| Crystal | Space group | System | expt. | Method | Calculated electronic band gap [eV] |
|---|---|---|---|---|---|
| wurtzite ZnO | - | - | band gap 3.2 eV (bulk) | mBJ | 2.61 |
| BeHfSi | P63/mmc | - | - | HSEsol | 0.00 |
| CdZnS2 | P3m1 | -3.6% uniaxial strain along [0001] | - | HSE06@PBE | 2.58 |
| TaGe₃ | I4/mmm | - | - | GGA-PBE | 0.00 |
| hexagonal diamond Si | P63/mmc | - | band gap 1.2 eV (4-layer polytype, optical transmission) | RPBE | 0.54 |
| BPS₄ | I222 | - | BPS4 (alloy, Ibam): band gap 3.3 eV (UV-vis-NIR spectroscopy) | HSE06 | 3.09 |
| LaTh₄Sb₁₂ | Im-3 | - | - | r²SCAN | 0.00 |
| Rb3CuC4 | R-3m | - | - | HSE06 | 4.08 |
| Pd₃CdPb₂ | P6/mmm | - | - | r²SCAN | 0.00 |
| La3InB | Pm-3m | - | - | r2SCAN+rVV10 | 0.00 |
| CsK2Pd2H3 | I4/mmm | - | - | HSE06 | 1.71 |
| Hf₂CO | P-3m1 | lattice parameters set to Hf₂CN values | - | PW91 | 0.00 |